Compound; Symmetry; measured; Functional; Result
DyAl; Pm-3m; DyAl (cubic): density = 6.298 g/cm³ (X-ray density); DFT (r2SCAN); "energy above hull (E_hull) 37 meV per atom; DOS(EF) 0.31 per eV per atom; unenhanced Sommerfeld coefficient γ 1.46 mJ/(mol K²); crystallographic density Dx 6.84 g/cm^3"
LaIrGeN; #129; -; DFT (r2SCAN); "energy above hull (E_hull) 0.0 meV per atom; cohesive energy of the solid 5.97 eV/atom; DOS(EF) 0.27 per eV per atom; unenhanced Sommerfeld coefficient γ 2.56 mJ/(mol K²); crystallographic density Dx 9.92 g/cm^3; formation energy per atom including spin-orbit coupling -1.025 eV/atom"
La6SbTe5; #12; -; r2SCAN+rVV10; "energy above hull (E_hull) 0.0 meV per atom; cohesive energy of the solid 5.20 eV/atom; DOS(EF) 0.61 per eV per atom; unenhanced Sommerfeld coefficient γ 17.2 mJ/(mol K²); crystallographic density Dx 6.50 g/cm^3; formation energy per atom including spin-orbit coupling -1.803 eV/atom"
Ti3Ni12Sn; #123; -; DFT (r2SCAN); "energy above hull (E_hull) 5 meV per atom; cohesive energy of the solid 4.95 eV/atom; DOS(EF) 0.11 per eV per atom; unenhanced Sommerfeld coefficient γ 4.2 mJ/(mol K²); crystallographic density Dx 8.60 g/cm^3; formation energy per atom including spin-orbit coupling -0.378 eV/atom"
BaCa3Mg; #221; -; DFT (r2SCAN); "energy above hull (E_hull) 77 meV per atom; cohesive energy of the solid 1.96 eV/atom; DOS(EF) 0.98 per eV per atom; unenhanced Sommerfeld coefficient γ 11.60 mJ/(mol K²); crystallographic density Dx 2.21 g/cm^3"
Ca2Pd7P4; #31; -; DFT (r2SCAN); "energy above hull (E_hull) 24 meV per atom; cohesive energy of the solid 4.39 eV/atom; DOS(EF) 0.47 per eV per atom; unenhanced Sommerfeld coefficient γ 14.4 mJ/(mol K²); crystallographic density Dx 7.31 g/cm^3"
Co4InGe6; #121; -; DFT (r2SCAN); "energy above hull (E_hull) 56 meV per atom; cohesive energy of the solid 4.07 eV/atom; DOS(EF) 0.46 per eV per atom; unenhanced Sommerfeld coefficient γ 11.9 mJ/(mol K²); crystallographic density Dx 7.97 g/cm^3"
Y3RhIn3Sn2; P-62m; -; DFT (r2SCAN); "energy above hull (E_hull) 0.0 meV per atom; cohesive energy of the solid 4.27 eV/atom; DOS(EF) 0.27 per eV per atom; unenhanced Sommerfeld coefficient γ 5.76 mJ/(mol K²); crystallographic density Dx 7.31 g/cm^3; formation energy per atom including spin-orbit coupling -0.771 eV/atom"
Ti2CrAl; #123; -; DFT (r2SCAN); "energy above hull (E_hull) 54 meV per atom; cohesive energy of the solid 4.33 eV/atom; DOS(EF) 0.39 per eV per atom; unenhanced Sommerfeld coefficient γ 3.68 mJ/(mol K²); crystallographic density Dx 4.80 g/cm^3"
ZrTa2N4; Cmcm; -; DFT (r2SCAN); "energy above hull (E_hull) 35 meV per atom; cohesive energy of the solid 7.27 eV/atom; DOS(EF) 0.43 per eV per atom; unenhanced Sommerfeld coefficient γ 7.14 mJ/(mol K²); crystallographic density Dx 10.8 g/cm^3; formation energy per atom including spin-orbit coupling -1.441 eV/atom"
MoCrMn; Imma; -; DFT (r2SCAN); "energy above hull (E_hull) 226 meV per atom; cohesive energy of the solid 3.89 eV/atom; DOS(EF) 1.04 per eV per atom; unenhanced Sommerfeld coefficient γ 7.35 mJ/(mol K²); crystallographic density Dx 8.63 g/cm^3"
Sc2Fe2In; #12; -; DFT (r2SCAN); "energy above hull (E_hull) 213 meV per atom; cohesive energy of the solid 4.07 eV/atom; DOS(EF) 0.78 per eV per atom; unenhanced Sommerfeld coefficient γ 9.15 mJ/(mol K²); crystallographic density Dx 5.95 g/cm^3"
Ca8InSn2; #12; -; DFT (r2SCAN); "energy above hull (E_hull) 63 meV per atom; cohesive energy of the solid 2.82 eV/atom; DOS(EF) 0.45 per eV per atom; unenhanced Sommerfeld coefficient γ 11.8 mJ/(mol K²); crystallographic density Dx 3.04 g/cm^3; formation energy per atom including spin-orbit coupling -0.497 eV/atom"
La2PtAs; #63; -; r2SCAN+rVV10; "energy above hull (E_hull) 77 meV per atom; cohesive energy of the solid 5.87 eV/atom; DOS(EF) 0.73 per eV per atom; unenhanced Sommerfeld coefficient γ 6.92 mJ/(mol K²); crystallographic density Dx 8.37 g/cm^3; formation energy per atom including spin-orbit coupling -1.441 eV/atom"
Sr3Ca2Pt2; #15; -; DFT (r2SCAN); "energy above hull (E_hull) 12 meV per atom; cohesive energy of the solid 3.66 eV/atom; DOS(EF) 0.52 per eV per atom; unenhanced Sommerfeld coefficient γ 8.47 mJ/(mol K²); crystallographic density Dx 5.27 g/cm^3; formation energy per atom including spin-orbit coupling -0.636 eV/atom"
Zr2AlC; R-3m; Zr2AlC (P63/mmc): density = 5.3 g/cm³ (theoretical density from lattice parameters); DFT (r2SCAN); "energy above hull (E_hull) 74 meV per atom; cohesive energy of the solid 6.36 eV/atom; DOS(EF) 0.30 per eV per atom; unenhanced Sommerfeld coefficient γ 2.80 mJ/(mol K²); crystallographic density Dx 5.31 g/cm^3"
LaWFe11; #44; -; DFT (r2SCAN); "energy above hull (E_hull) 117 meV per atom; cohesive energy of the solid 4.75 eV/atom; DOS(EF) 0.64 per eV per atom; unenhanced Sommerfeld coefficient γ 19.6 mJ/(mol K²); crystallographic density Dx 8.65 g/cm^3; formation energy per atom including spin-orbit coupling 0.118 eV/atom"
HfCo4Pd; #216; -; DFT (r2SCAN); "energy above hull (E_hull) 70 meV per atom; cohesive energy of the solid 5.13 eV/atom; DOS(EF) 1.07 per eV per atom; unenhanced Sommerfeld coefficient γ 15.18 mJ/(mol K²); crystallographic density Dx 11.12 g/cm^3; formation energy per atom including spin-orbit coupling -0.241 eV/atom"
La3Pd5; Cmcm; -; DFT (r2SCAN); "energy above hull (E_hull) 40 meV per atom; cohesive energy of the solid 4.88 eV/atom; DOS(EF) 0.45 per eV per atom; unenhanced Sommerfeld coefficient γ 8.48 mJ/(mol K²); crystallographic density Dx 8.90 g/cm^3"
HfTaSn; #129; -; DFT (r2SCAN); "energy above hull (E_hull) 35 meV per atom; cohesive energy of the solid 6.12 eV/atom; DOS(EF) 0.41 per eV per atom; unenhanced Sommerfeld coefficient γ 2.85 mJ/(mol K²); crystallographic density Dx 12.77 g/cm^3; formation energy per atom including spin-orbit coupling -0.267 eV/atom"
YNiCu2Ga4; #166; -; DFT (r2SCAN); "energy above hull (E_hull) 105 meV per atom; cohesive energy of the solid 3.85 eV/atom; DOS(EF) 0.37 per eV per atom; unenhanced Sommerfeld coefficient γ 6.96 mJ/(mol K²); crystallographic density Dx 7.37 g/cm^3"
Pd9AuAl2; #123; -; DFT (r2SCAN); "energy above hull (E_hull) 35 meV per atom; cohesive energy of the solid 4.39 eV/atom; DOS(EF) 0.77 per eV per atom; unenhanced Sommerfeld coefficient γ 21.7 mJ/(mol K²); crystallographic density Dx 11.27 g/cm^3; formation energy per atom including spin-orbit coupling -0.433 eV/atom"
Sc2MgCo5B2; #127; -; DFT (r2SCAN); "energy above hull (E_hull) 56 meV per atom; cohesive energy of the solid 4.89 eV/atom; DOS(EF) 0.41 per eV per atom; unenhanced Sommerfeld coefficient γ 9.7 mJ/(mol K²); crystallographic density Dx 6.19 g/cm^3"
K2AgPbF6; P21/c; -; DFT (r2SCAN); "energy above hull (E_hull) 48 meV per atom; cohesive energy of the solid 3.62 eV/atom; DOS(EF) 0.18 per eV per atom; unenhanced Sommerfeld coefficient γ 4.3 mJ/(mol K²); crystallographic density Dx 4.80 g/cm^3; formation energy per atom including spin-orbit coupling -2.322 eV/atom"
LiV2Br6; #162; -; r2SCAN+U+rVV10; "energy above hull (E_hull) 31 meV per atom; DOS(EF) 0.57 per eV per atom; unenhanced Sommerfeld coefficient γ 12.15 mJ/(mol K²); crystallographic density Dx 4.38 g/cm^3"
Ho2MgGe2; P4/mbm; -; DFT (r2SCAN); "energy above hull (E_hull) 0.0 meV per atom; DOS(EF) 0.25 per eV per atom; unenhanced Sommerfeld coefficient γ 2.95 mJ/(mol K²); crystallographic density Dx 7.59 g/cm^3"
MnNi2Pt8; C2/m; -; DFT (r2SCAN); "energy above hull (E_hull) 39 meV per atom; cohesive energy of the solid 5.49 eV/atom; DOS(EF) 0.80 per eV per atom; unenhanced Sommerfeld coefficient γ 20.7 mJ/(mol K²); crystallographic density Dx 18.05 g/cm^3; formation energy per atom including spin-orbit coupling -0.205 eV/atom"
Co2Ni4Ga2C; #123; -; DFT (r2SCAN); "energy above hull (E_hull) 76 meV per atom; cohesive energy of the solid 4.74 eV/atom; DOS(EF) 0.23 per eV per atom; unenhanced Sommerfeld coefficient γ 4.86 mJ/(mol K²); crystallographic density Dx 8.77 g/cm^3"
Pd7InGe2; #139; -; DFT (r2SCAN); "energy above hull (E_hull) 15 meV per atom; cohesive energy of the solid 4.39 eV/atom; DOS(EF) 0.30 per eV per atom; unenhanced Sommerfeld coefficient γ 7.0 mJ/(mol K²); crystallographic density Dx 10.31 g/cm^3"
TaNb4Rh5; #123; -; DFT (r2SCAN); "energy above hull (E_hull) 17 meV per atom; cohesive energy of the solid 6.55 eV/atom; DOS(EF) 0.78 per eV per atom; unenhanced Sommerfeld coefficient γ 18.4 mJ/(mol K²); crystallographic density Dx 11.34 g/cm^3; formation energy per atom including spin-orbit coupling -0.463 eV/atom"
NaFe4Sb12 skutterudite; -; Sommerfeld coefficient = 145 mJ/(mol K²) (below 14 K, from the heat capacity, on a polycrystal); DFT (r2SCAN); "energy above hull (E_hull) 37 meV per atom; cohesive energy of the solid 2.97 eV/atom; DOS(EF) 0.35 per eV per atom; unenhanced Sommerfeld coefficient γ 13.9 mJ/(mol K²); crystallographic density Dx 7.23 g/cm^3; formation energy per atom including spin-orbit coupling -0.013 eV/atom"
La3Fe2; #12; -; DFT (r2SCAN); "energy above hull (E_hull) 214 meV per atom; cohesive energy of the solid 4.01 eV/atom; DOS(EF) 0.99 per eV per atom; unenhanced Sommerfeld coefficient γ 11.70 mJ/(mol K²); crystallographic density Dx 6.27 g/cm^3"